Computed values

Task: estimate the r2SCAN+rVV10 result for orthorhombic B2 Ir1 Pr1 Rh2 (Cccm, orthorhombic).
Answer: maximum plasma energy ħω_p 6.67 eV and maximum-to-median ratio of the three principal plasma frequencies 2.2

Q: What does HSE06 give for Rb2PtS (Cmcm)?
A: The net magnetic moment μ is 0.0 Bohr magnetons per atom.

Q: What does PET-OMAD-S (machine-learned potential) give for trigonal C3 Mo3 Sn2 Zr2 (P3m1, trigonal) (at 6 GPa)?
A: The volume is 17 Å³/atom.

Task: estimate the PBEsol result for tetragonal LaSi₂ (lanthanum disilicide) (I4/mmm, tetragonal).
Answer: mean density of states in a window of roughly ±0.2 eV centred on E_F 0.489 states/eV per atom and ⟨v_F⟩ 6.414 10⁵ m/s

Task: estimate the GW (G0W0 from PBE) result for rock-salt RbF (Fm-3m) (at 3 GPa).
Answer: calculated E_gap 9.3 eV
Experiment gives RbF (Fm-3m) at ambient pressure a band gap of 10.0 eV (approximate value).

Q: What does HSEsol give for monoclinic Ag1 Cl3 K1 (P2₁/c, monoclinic)?
A: The maximum on-site magnetic moment is 0.22 μ_B and the J_s is 0.00 T.

Task: estimate the r2SCAN+U result for hexagonal Ba1 Cr1 Cs1 F6 (P6₃mc, hexagonal).
Answer: volume 16 Å³/atom

Task: estimate the PBEsol result for trigonal Al1 Ga2 N3 (P3m1, trigonal).
Answer: Voigt–Reuss–Hill shear modulus 110.2 GPa, E_VRH 277.8 GPa, elastic stiffness constant C11 375.7 GPa, elastic stiffness constant C12 118.5 GPa and elastic stiffness constant C13 85.24 GPa

Q: What does r2SCAN give for LaPd3B (Pm-3m)?
A: The volume is 17 Å³/atom.
Experimentally, it has a volume of 15.13 Å³/atom (diffraction).

Q: What does HSE06, intrinsic part, bands filled at 300 K give for tetragonal Be2 Ir1 Pt2 Zn1 (P4/mmm, tetragonal)?
A: The intrinsic spin Hall conductivity calculated with HSE06 is 332 ħ/e S/cm and the HSE06 intrinsic SHC for a spin current polarized along its flow direction is 80 ħ/e S/cm.

Q: What does r2SCAN+rVV10 give for triclinic Mn1 N3 O2 Zn4 (P1, triclinic) (remark: the magnetic order is undecided)?
A: The maximum on-site magnetic moment is 1.60 μ_B, the J_s is 0.21 T and the energy by which FM order is favored over the best competing order is 0.0 meV per magnetic atom.

Task: estimate the LDA result for tetragonal C2 Nb1 Ti1 (P4/mmm, tetragonal) (remark: doubtful: it includes the strain energy of another functional's geometry).
Answer: formation energy from the elements -0.8 eV atom⁻¹

Task: estimate the r2SCAN result for rhombohedral Ag1 F6 K2 Rh1 (R3, rhombohedral).
Answer: formation energy from the elements -2.2 eV atom⁻¹

Task: estimate the PET-OMat, quasi-harmonic to first order (on a structure that the potential relaxed and DFT didn't) result for orthorhombic Bi1 Gd1 Pd6 Pt2 (Amm2, orthorhombic).
Answer: orientationally averaged coefficient of linear thermal expansion α at room temperature from a machine-learned interatomic potential 13.4 10⁻⁶/K, axial thermal expansivity along a at room temperature using a machine-learned force field 8.4 10⁻⁶/K, b-axis CTE at room temperature (ML potential) 9.8 10⁻⁶/K and coefficient of linear thermal expansion parallel to c at room temperature (machine learning force field) 22.0 10⁻⁶/K

Q: What does PBEsol give for Ta2VCN2 (P3m1) (on the lattice of Ta2NbCN2)?
A: The phonon-limited basal-plane resistivity at room temperature is 21.50 μΩ cm, the c-axis ρ_e-ph at room temperature is 262.9 μΩ cm, the λ is 0.340 and the electronic mean free path ℓ at room temperature is 4.436 nm.

Q: What does rev-vdW-DF2 give for monoclinic S1 Se1 Sn2 (P2₁/m, monoclinic)?
A: The sliding energy barrier is 5.09 meV/Å² and the sliding barrier ΔE_slide (larger value if there are two inequivalent gaps) is 9.39 meV/Å².